Simulation summary

CuAl3P2Se2 (P-4m2); DFT-r2SCAN; theoretical density: 3.60 g/cm³; energy relative to competing phases: 6 meV per atom; atomization energy per atom: 4.06 eV per atom
chalcopyrite ZnGeAs2, +1.6% uniaxial strain along [100]; DFT-HSE06; volume per atom: 22.9 A^3/atom; vs lab value: unstrained ZnGeAs2 (I-42d): volume 22.40 Å³/atom (diffraction)
Ba4MgSi2N6 (Fddd), N vacancy, site 32h at 0.09 0.37 0.44; r²SCAN with HSE06 band edges (remark: further charges may be stable); zero-phonon energy for electron capture at a centre of charge +2: 1.62 eV; Franck–Condon shift for electron capture at charge +2: 0.70 eV; mean phonon energy of the q → q − 1 electron-capture transition with q = +2: 55 meV; lower-bound estimate of the Huang–Rhys parameter S for electron trapping in charge state +2: 12.7; classical barrier for nonradiative electron capture in the +2 charge state: 0.31 eV; E_em (radiative e⁻ capture, initial charge +2): 0.93 eV
KMgPuCl6 (P-31c); r²SCAN+U; m(Pu): 4.72 μ_B